Calculated properties

With r2SCAN, we obtain for NbVSb4 (Cm) a bulk modulus of 86 GPa. Calculations on the face-centered cubic Ag (111)/corundum-type Mg₄Nb₂O₉ (0001) interface with r2SCAN+rVV10 yield a shortest distance across of 2.75 Å and an interface dipole of 1.17 eV. With HSE06, we obtain for the point defect Sᵢ in 4H-zinc sulphide a transition level above valence band (+2/+1) of 0.23 eV, a transition level below conduction band (+2/+1) of 3.17 eV, a transition level above valence band (+1/0) of 0.61 eV, a transition level below conduction band (+1/0) of 2.79 eV, a transition level above valence band (0/-2) of 3.14 eV and a transition level below conduction band (0/-2) of 0.26 eV. Experimentally, Co4Nb2O9 (P-3c1) has a = 5.177, c = 14.168 Å (diffraction). Calculations on trigonal Co₄Nb₂O₉ (P3̄c1) with r2SCAN+D3 (remark: D3 may have made this false) yield a lattice constant a of 5.133 Å and a lattice constant c of 14.069 Å. Calculations on MgF2 (Pa-3) with r2SCAN yield a vibrational free energy (50 K) of 60 meV/atom, a vibrational free energy (100 K) of 59 meV/atom, a vibrational free energy (200 K) of 51 meV/atom, a vibrational free energy (298 K) of 36 meV/atom, a vibrational free energy (600 K) of -49 meV/atom and a vibrational free energy (1000 K) of -218 meV/atom. Calculations on GdThAs2 (R-3m) with r2SCAN+rVV10 yield an electrons per atom (filled shells, Gd 5d) of 2.1, an electrons per atom (filled shells, Gd 4f) of 7.1, a band centre from the Fermi level (filled shells, Gd 4f) of -5.70 eV, an electrons per atom (filled shells, Th 6d) of 2.6, an electrons per atom (filled shells, Th 5f) of 0.5 and a band centre from the Fermi level (filled shells, Th 5f) of -2.16 eV. With r2SCAN, we obtain for trigonal Ba₂YSn₂F₁₁ (P3₂) a field gradient Vzz (Y) of -4.32 ×10²¹ V/m² and a field gradient's asymmetry (Y) of 0.99. With r2SCAN with spin–orbit coupling, we obtain for monoclinic BaYAgTe₃ (P2₁/m) a valence spin splitting of 0.00 meV, a valence spin splitting coefficient α of 0.00 eV Å, a conduction spin splitting of 0.00 meV and a conduction spin splitting coefficient α of 0.00 eV Å. With r2SCAN+rVV10 and r2SCAN, we obtain for monoclinic Tl₄O₃ (P2₁/m) an electron Frohlich coupling of 1.05, an electron polaron binding of 33 meV, an electron polaron mass of 0.33 m_e, a hole Frohlich coupling of 1.70, a hole polaron binding of 54 meV and a hole polaron mass of 0.98 m_e. With r2SCAN, we obtain for W3Al on amorphous Al2O3 (remark: a learned potential made the glass) a work function of the parted electrode of 4.21 eV and a unrelaxed work of separation of 2.05 J/m². Calculations on Sr3La3Zn2RuO12 (Cm) with r2SCAN shifted to the HSE06 gap yield a calculated onset above band gap of 0.43 eV, an onset of direct absorption at 10 per μm of 3.63 eV, a direct absorption at 589 nm of 0.39 per μm and an efficiency of an ideal solar cell 0.5 μm thick by direct absorption of 14.3 %. Calculations on Nb2V2PdIn (Cmm2) (-0.8% uniaxial strain along [010]) with r2SCAN yield a volume of 16 Å³ per atom. With r2SCAN+rVV10, we obtain for monoclinic Rb₃K₄AgCl₈ (C2/m) an energy of formation of -2.0 eV per atom. Calculations on the L12 HfIr₃ (111)/Cu3Au-type PaIr₃ (111) interface with r2SCAN+rVV10 yield a work of separation of 5.79 J/m², a shortest distance across of 2.81 Å and a contact potential of 0.338 eV. Calculations on orthorhombic ReCoB (Pnma) with r2SCAN yield a mean Bader charge (Re) of 0.52 e, a mean Bader charge (Co) of -0.01 e and a mean Bader charge (B) of -0.51 e. With r2SCAN, we obtain for Ti₀.₇Zr₀.₂₂Cu₀.₀₈ metallic glass (remark: a learned potential made the glass; this method failed its lab check) a total thermal conductivity (100 K) of 1.87 W/(m K), a total thermal conductivity (150 K) of 2.63 W/(m K), a total thermal conductivity (200 K) of 3.33 W/(m K), a total thermal conductivity (250 K) of 4.03 W/(m K), a total thermal conductivity (400 K) of 6.10 W/(m K) and a total thermal conductivity (500 K) of 7.51 W/(m K). With PBEsol, we obtain for orthorhombic Hf₃B₄ (Immm) a lowest optical phonon at the zone centre (negative if imaginary) of 149.5 cm⁻¹. With r2SCAN+rVV10 with HSE06 band edges, we obtain for tetragonal MgF₂ (110) grown on rhombohedral Bi₂Te₂Se (0001) a valence offset (film less substrate) of -5.91 eV and a conduction offset (film less substrate) of 3.42 eV. With HSE06, we obtain for RbTl2Al3F12 (R-3m) a calculated least direct gap of 6.86 eV, a calculated band gap with spin-orbit coupling of 6.53 eV and a calculated least direct gap with spin-orbit coupling of 6.58 eV. Calculations on monoclinic Ca₈RhAu₂ (C2/m) with r2SCAN yield a field gradient Vzz (Rh) of -2.61 ×10²¹ V/m². With r2SCAN, we obtain for cubic AgCo₅S₈ (F4̄3m) a calculated band gap of 0.0 eV. With r2SCAN+rVV10, we obtain for Ba6AuAs2N (P21/c) a field gradient Vzz (As) of -4.23 ×10²¹ V/m², a field gradient's asymmetry (As) of 0.82, a quadrupole coupling size (As) of 31.8 MHz, a highest NQR line (As) of 17.6 MHz, a field gradient Vzz (N) of -1.19 ×10²¹ V/m² and a field gradient's asymmetry (N) of 0.69. Calculations on tetragonal Mg₂GaAl₉ (P4/mmm) with r2SCAN yield a reflectance (450 nm) of 90 %, a reflectance (550 nm) of 89 %, a reflectance (633 nm) of 87 % and a reflectance (650 nm) of 85 %. With r2SCAN, we obtain for La17ScRuZn17Si18 (Cm) an energy of formation of -0.7 eV per atom.